Simulation summary

Within r²SCAN+rVV10, Al<sub>3</sub>GaSb<sub>4</sub> (P-43m) is found to have a single-crystal elastic constant C11 of 87.3 GPa, a single-crystal elastic constant C12 of 41.7 GPa and a single-crystal elastic constant C44 of 41.7 GPa.
Within r²SCAN with HSE06 band edges, a Sc<sub>Hf</sub> center in rutile HfO<sub>2</sub> (remark: further charges may be stable) is found to have a number of unpaired electrons in the 0 charge state of 1 and a number of unpaired electrons in the -1 charge state of 0.00.
LiCr5S8 (Cm) was studied in r2SCAN meta-GGA, where its largest sphere-integrated spin magnetic moment equals 2.72 Bohr magnetons.
Mo in dilute solid solution in α-Zr (P6<sub>3</sub>/mmc) was studied in r2SCAN meta-GGA (remark: it replaces Zr), where its dissolution energy from the elemental solute equals 1.31 eV, its enthalpy of dissolution per solute atom at saturation equals 1.50 eV, its ΔV equals -9.7 Å³ per solute atom, its magnetic moment of the solute atom equals 0.9 Bohr magnetons and its E<sub>bind</sub> of the solute with its most strongly bound neighboring vacancy equals 0.27 eV.
IrCo<sub>4</sub>Fe (P4/mmm) was studied in r2SCAN meta-GGA, where its CIE 1976 lightness equals 77, its a* coordinate in CIELAB color space equals 6, its color parameter b* equals -2 and its C* value in CIELAB color space equals 6.
As measured, unstrained SiC (24-layer polytype, R3m) has a volume of 10.37 Å³/atom (diffraction). Within EDIP (force field), 21H-SiC ((0001) in-plane biaxial strain of +1.5%) is found to have a cell volume per atom of 10.6 Å³ per atom.
Within r2SCAN meta-GGA, Au<sub>3</sub>Rb<sub>2</sub>Cs (P4/mmm) is found to have an electron effective mass in the ab plane of 0.23 m₀ and an electron effective mass along [001] of 0.41 m₀.
orthorhombic PtGe was studied in r2SCAN meta-GGA (remark: without LO-TO splitting), where its top zone-centre optical mode equals 252 1/cm.
SrAu11Ge (C2/m) was studied in r2SCAN meta-GGA, where its absolute value of eQV_zz/h at the germanium nucleus equals 47.9 MHz and its highest-frequency Ge NQR line equals 7.97 MHz.
Within HSE06 on a learned potential's paths, Te diffusion via vacancies in BiSbTe<sub>3</sub> (P2/m) (ion charge: -2, path: the easiest) is found to have a diffusion energy barrier of 1.18 eV.
In<sub>2</sub>ZnLa (Cmcm) was studied in r2SCAN meta-GGA, where its formation energy per atom equals -0.47 eV per atom.
Within SevenNet-l3i5 (machine-learned potential), a Cd<sub>Zn</sub> center in ZnRh<sub>4</sub>Ge<sub>2</sub> (P4/mmm) (on 1 of 4 sublattice sites) is found to have a substitution energy E<sub>sub</sub> of 1.38 eV.
Al<sub>9</sub>HfY<sub>2</sub> (P4/mmm) was studied in r2SCAN meta-GGA, where its modulus of elasticity in shear equals 70.8 GPa, its tensile modulus equals 169 GPa, its Poisson's coefficient ν equals 0.19, its ρ equals 4.54 g/cc, its bulk modulus −V(∂P/∂V) equals 90.8 GPa and its universal anisotropic index equals 0.00.
TiAgLaO<sub>4</sub> (P4/nmm) (P = 9 GPa) was studied in HSE06+BSE, where its RI at 589 nm (incl. excitons) equals 2.300.
Within r2SCAN meta-GGA, InGa2AlO6 (C2/c) (at 600 K) is found to have a lattice contribution to the thermal conductivity parallel to a of 4.8 W/(m K), a κ<sub>ph</sub> ∥ b of 5.7 W/(m K) and a phonon thermal conductivity parallel to c of 7.6 W/(m K).
YRh2PdB (P4/mmm) was studied in r2SCAN meta-GGA, where its bare plasma frequency ω<sub>pl</sub> equals 1.90 eV, its square root of the mean-square Fermi velocity equals 6.48 ×10⁵ m/s, its λ × ρ<sub>0</sub> equals 93.1 ×10⁻¹⁶ Ω m², its lowest plasma frequency ω<sub>p</sub> equals 1.57 eV, its ω<sub>p</sub>,max equals 2.05 eV and its resistivity × MFP along the best axis equals 81.0 ×10⁻¹⁶ Ω m².
V<sub>7</sub>S<sub>8</sub> (P-1) (evaluated at temperature T = 300 K) was studied in r2SCAN meta-GGA, where its lattice contribution to the thermal conductivity parallel to a equals 7.9 W/(m K), its κ<sub>ph</sub> ∥ b equals 7.7 W/(m K) and its phonon thermal conductivity parallel to c equals 9.8 W/(m K).
Within r2SCAN meta-GGA, Zr3Mn2Ag (P4/mmm) is found to have a volume dependence of the magnetic moment, ∂ln m/∂ln V of 0.94 and a bulk modulus −V(∂P/∂V) of 89.0 GPa.
Mo<sub>4</sub>W<sub>2</sub>Nb<sub>3</sub> (P-3m1) was studied in r2SCAN meta-GGA, where its average Bader volume of Nb equals 14.6 Å³, its average Bader volume of W equals 18.3 Å³ and its average Bader volume of Mo equals 16.7 Å³.
CuHg2InSe4 (Cm) was studied in r2SCAN meta-GGA, where its cell volume per atom equals 27.0 Å³ per atom.
Within r2SCAN meta-GGA, Co<sub>2</sub>VSi<sub>3</sub> (R3m) is found to have a unit-cell edge length a of 3.743 Å, a cell length c of 19.07 Å, a ρ of 5.449 g/cc, an average nearest-neighbour interatomic distance of 2.307 Å, a shortest center-to-vertex distance in the Si coordination polyhedron of 2.307 Å and a longest Si–neighbour distance in the first coordination sphere of 2.735 Å.
Experiment gives C5H8F4N2O (C2/c) a = 10.33, b = 10.607, c = 6.864 Å (93 K, on the paper's own axes). Within r²SCAN+D3(BJ), C<sub>5</sub>H<sub>8</sub>F<sub>4</sub>N<sub>2</sub>O (C2/c) (P = 2 GPa) is found to have a unit-cell edge length a of 9.726 Å, a lattice parameter b of 10.30 Å, a cell length c of 6.550 Å, a ρ of 1.992 g/cc, an average nearest-neighbour interatomic distance of 1.226 Å and a shortest center-to-vertex distance in the C coordination polyhedron of 1.088 Å.
Within r²SCAN with HSE06 band edges, a Fe<sub>Bi</sub> center in ε-Bi<sub>2</sub>O<sub>3</sub> (Pccn) (growth conditions giving the lowest defect formation energy) is found to have a formation energy for E<sub>F</sub> in the middle of the band gap of 1.57 eV.
Within r²SCAN+rVV10, Ba3SnP3 (P21/c) (remark: without LO-TO splitting) is found to have a top zone-centre optical mode of 332 1/cm.
BiScB<sub>2</sub>O<sub>6</sub> (R-3) was studied in r2SCAN meta-GGA (remark: without LO-TO splitting), where its top zone-centre optical mode equals 1241 1/cm.
Within r²SCAN+U, Cr<sub>3</sub>NiO<sub>6</sub> (C2/m) is found to have a formation energy per atom of -1.95 eV per atom.
NbTiBiO<sub>6</sub> (P1) was studied in r2SCAN meta-GGA, where its formation energy per atom equals -2.63 eV per atom.
Within r2SCAN meta-GGA, amorphous Ge<sub>0.35</sub>Sb<sub>0.2</sub>Se<sub>0.45</sub> (remark: a learned potential made the glass) is found to have a static dielectric constant of 22.803.
CuBa<sub>4</sub> (Pm-3m) was studied in r2SCAN meta-GGA, where its V<sub>zz</sub>(Cu) equals 0.00 ×10²¹ V/m².
Within AM05+U, DyInSe2 (R-3m) (remark: doubtful: the run may have ended in a false, metastable or unconverged electronic or spin state) is found to have an average DOS within approximately ±0.2 eV of the Fermi level of 1.515 states/eV per atom, a Fermi velocity averaged over the Fermi surface of 1.272 10⁵ m/s, a DOS spin polarization near E<sub>F</sub> of -79.35 % and a highest spin moment of any atom of 4.588 Bohr magnetons.
Within r2SCAN meta-GGA, Pd<sub>2</sub>La<sub>2</sub>Ge (Immm) is found to have a 5d orbital population per La atom (occupied states) of 2.1, an occupied La 5d band center relative to the Fermi level of -2.47 eV, a 4f orbital population per La atom (occupied states) of 0.2, an occupied La 4f band center relative to the Fermi level of -2.03 eV, a 4d orbital population per Pd atom (occupied states) of 9.2 and an occupied Pd 4d band center relative to the Fermi level of -3.49 eV.
Within r2SCAN meta-GGA, Ce3Ru2Au2Si4 (Immm) is found to have a density of electronic states at ε<sub>F</sub> of 0.57 per eV per atom.